* Ga₂Se₂Te (space group I4₁md): HSE06 theoretical max. energy gap near E_F 2.659 eV, theoretical ε(lowest unoccupied) − ε(highest occupied) 2.659 eV
* TiSrF₆ (space group Fm-3m), vanadium incorporated on the titanium sublattice, 1 of 4 replaced: PBEsol theoretical max. energy gap near E_F 3.618 eV, theoretical ε(lowest unoccupied) − ε(highest occupied) 0.000 eV
* GeSi₈C (space group Cm): HISS+SOC theoretical max. energy gap near E_F 0.679 eV, theoretical ε(lowest unoccupied) − ε(highest occupied) 0.679 eV
* ordered CdSe₀.₆Te₀.₄ (space group I-4m2): HSE06 theoretical max. energy gap near E_F 1.300 eV, theoretical ε(lowest unoccupied) − ε(highest occupied) 1.300 eV; vs lab value: CdSe0.6Te0.4 (hexagonal, P63mc): band gap = 1.55 eV (film, optical absorption)
* Zn₂SiO₄-V (space group Imma), As_Si, 1 of 4 replaced: HSE06 theoretical max. energy gap near E_F 1.010 eV, theoretical ε(lowest unoccupied) − ε(highest occupied) 0.979 eV, cell spin magnetic moment 1 μB, maximum local spin moment 0.219 μB; vs lab value: undoped Zn2SiO4 (willemite, R-3): band gap = 5.4 eV
* Cd₃SbClI₂ (space group Pm): M08-HX theoretical max. energy gap near E_F 3.358 eV, theoretical ε(lowest unoccupied) − ε(highest occupied) 3.358 eV
* Ni₅Ba₆O₁₅ (space group R32), Fe_Ni (site 3 of 3), 1 of 5 replaced: r2SCAN (remark: doubtful: the run may have ended in a false, metastable or unconverged electronic or spin state) theoretical max. energy gap near E_F 0.554 eV, theoretical ε(lowest unoccupied) − ε(highest occupied) 0.000 eV
* Bi₂Sb₄Se₄Te₅ (space group P1), Ge_Sb (site 3 of 4), 1 of 8 replaced: HSE06+D3(BJ) theoretical max. energy gap near E_F 0.260 eV, theoretical ε(lowest unoccupied) − ε(highest occupied) 0.000 eV
* MgCdZn2Se4 (space group Cm), Sb substituting for Se (next to 1 Cd, 1 Mg and 2 Zn), 1 in 16: BLYP+D3 theoretical max. energy gap near E_F 0.868 eV, theoretical ε(lowest unoccupied) − ε(highest occupied) 0.065 eV
* Al₅GaAs₄Sb₂ (space group P3m1), Zn_Al (site 2 of 5), 1 of 20 replaced: HSE06 (remark: doubtful) theoretical max. energy gap near E_F 1.005 eV, cell spin magnetic moment 0.000 μB, maximum local spin moment 0.000 μB
* Al₂GaIn₄P₇ (space group Imm2): PBEsol theoretical max. energy gap near E_F 1.143 eV, theoretical ε(lowest unoccupied) − ε(highest occupied) 1.143 eV
* Rb2ZrCl4Br2 (space group C2/m): HSE06 theoretical max. energy gap near E_F 4.412 eV, theoretical ε(lowest unoccupied) − ε(highest occupied) 4.412 eV; vs lab value: Rb2ZrCl4Br2 (alloy, Fm-3m): optical gap = 3.78 eV (optical band gap)
* GaAlAsSb (space group R3m), Mg substituting for Ga (next to 4 As), 1 in 8: r2SCAN+SOC theoretical max. energy gap near E_F 0.302 eV, theoretical ε(lowest unoccupied) − ε(highest occupied) 0.000 eV
* Ga₃CuAs₂Se₂ (space group P-4m2), S_As, 1 of 8 replaced: HSE06 theoretical max. energy gap near E_F 0.721 eV, theoretical ε(lowest unoccupied) − ε(highest occupied) 0.000 eV
* YFrO₂ (space group P6₃/mmc), Va_Fr[0], supercell of 32 atoms: PBEsol (remark: doubtful: the moment doesn't fit the electron count, so bands are partly filled on this k-mesh) theoretical max. energy gap near E_F 2.820 eV, theoretical ε(lowest unoccupied) − ε(highest occupied) 0.000 eV
* AgGaTe2 (space group I-42d), P substituting for Ga, 1 in 8: r2SCAN theoretical max. energy gap near E_F 0.620 eV, theoretical ε(lowest unoccupied) − ε(highest occupied) 0.620 eV; vs lab value: undoped AgGaTe2 (chalcopyrite, I-42d): band gap = 1.31 eV (300 K, direct)
* Sr₄GeSeI₂ (space group P2/m), Va_Ge[0], supercell of 32 atoms: HSE06 (remark: doubtful: the k-mesh, or the interpolation on it, may be too coarse) theoretical max. energy gap near E_F 0.565 eV
* ordered Sc₀.₁₂₅In₀.₇₅Ga₀.₁₂₅N (space group C2/m), Ga_In[0] (site 2 of 3), supercell of 32 atoms: r2SCAN (remark: doubtful: the cells may differ in a second way, such as a distortion that only some of them made, so their differences needn't come from the stated change) theoretical max. energy gap near E_F 0.877 eV, theoretical ε(lowest unoccupied) − ε(highest occupied) 0.877 eV
* Ga₅In₂P₆As (space group P1), Pb_In (next to 2 As and 2 P), 1 of 4 replaced: HSE06 theoretical max. energy gap near E_F 0.971 eV, theoretical ε(lowest unoccupied) − ε(highest occupied) 0.000 eV
* SnSrF₆ (space group P312), Ta_Sn, 1 of 6 replaced: r2SCANh theoretical max. energy gap near E_F 6.718 eV, theoretical ε(lowest unoccupied) − ε(highest occupied) 1.004 eV, cell spin magnetic moment 1 μB, maximum local spin moment 0.523 μB
* Al₃CuAs₂Se₂ (space group P-4m2), S_As, 1 of 8 replaced: HSE06 theoretical max. energy gap near E_F 1.695 eV, theoretical ε(lowest unoccupied) − ε(highest occupied) 0.000 eV
* In₂MgGeO₆ (space group R3), S_O (site 2 of 2), 1 of 24 replaced: HSE06 theoretical max. energy gap near E_F 3.120 eV, theoretical ε(lowest unoccupied) − ε(highest occupied) 3.120 eV
* Ba3SiO5 (space group I4/mcm), Sc substituting for Ba (10-fold site), 1 in 12: evGW0@r2SCAN theoretical max. energy gap near E_F 2.978 eV, theoretical ε(lowest unoccupied) − ε(highest occupied) 2.218 eV
* ordered Cd₀.₇₅Zn₀.₂₅S (space group Pm), Va_Cd[0] (site 6 of 6), supercell of 32 atoms: r2SCAN (remark: doubtful: the cells may be in different spin or electronic states, so their differences needn't come from the stated change) theoretical max. energy gap near E_F 1.761 eV